Computed values

Q: What does DFT-HSE06 give for RbCl3 in R-3m, no. 166?
A: The energy of formation is -1.01 eV/atom.

Task: estimate the MS-PBEl result for IrPtAg2Al4 in P4mm (-1.5% uniaxial strain along [100]).
Answer: density of states within about 0.2 eV of the Fermi level 0.278 states/eV per atom, energy relative to the unstrained cell 1.419 meV/atom and uniaxial stress, positive in tension -2.290 GPa

Q: What does DFT-HSE06 give for Co2SbAsSe2 in P21, no. 4 (cell parameters taken from Co2SbAsS2) (remark: without LO-TO splitting)?
A: The top optical phonon is 368 cm-1.

Task: estimate the DFT-r2SCAN result for LaCrSe3 in Pnma, no. 62 (T = 600 K).
Answer: cubic forces at classical thermal displacements percent of harmonic 23, four phonon percent of heat carrying phonons scattering 13 and tunnelling percent of conductivity 15

Task: estimate the PBE+D3 result for Ba2BiFeS5 in Pnma, no. 62.
Answer: spin moment of Fe 3.20 μB
As measured, it has an ordered moment of 3.78 μB (orthorhombic Pnma, for Fe, neutron powder diffraction).

Q: What does DFT-r2SCAN give for ScRuCuZn in Pmmm?
A: The plasma frequency is 3.53 eV, the rms Fermi velocity is 5.99 ×10⁵ m/s, the resistivity times mean free path is 24.9 ×10⁻¹⁶ Ω m², the lowest plasma frequency is 3.07 eV, the highest plasma frequency is 4.00 eV and the resistivity times mean free path along best axis is 19.3 ×10⁻¹⁶ Ω m².

Task: estimate the r²SCAN+rVV10 with HSE06 band edges result for zinc at an interstitial site in hexagonal BN (in the growth limit that most favours this defect).
Answer: formation energy with Fermi level at valence band top (charge +2) -0.29 eV, formation energy with Fermi level at valence band top (charge +1) 1.89 eV, formation energy with Fermi level at valence band top (charge 0) 4.63 eV, formation energy with Fermi level at valence band top (charge -1) 9.90 eV and formation energy with Fermi level at valence band top (charge -2) 15.83 eV

Task: estimate the r²SCAN+U result for SrMn7O12 in Im-3, no. 204.
Answer: net moment 1.35 μB/atom

Q: What does PBEsol+DMFT give for Mn3FeGe2F12 in C2 (on the lattice of Mn3FeSn2F12)?
A: The largest lasting moment of a d shell in the paramagnet is 4.914 μB and the largest instantaneous moment of a d shell is 4.922 μB.

Task: estimate the DFT-HSE06 result for hydrogen at an interstitial site in As2Se3 in P-1, no. 2.
Answer: transition level above valence band (+1/-1) 1.04 eV and transition level below conduction band (+1/-1) 0.86 eV

Q: What does r²SCAN+rVV10 give for Fm-3m PtSn2(110) on I4/mcm CuAl2(211)?
A: The work of separation is 1.64 J/m², the shortest distance across is 2.53 Å and the contact potential is 0.161 eV.

Q: What does DFT-r2SCAN give for MgGeF6 in R-3, no. 148?
A: The bulk modulus is 31 GPa.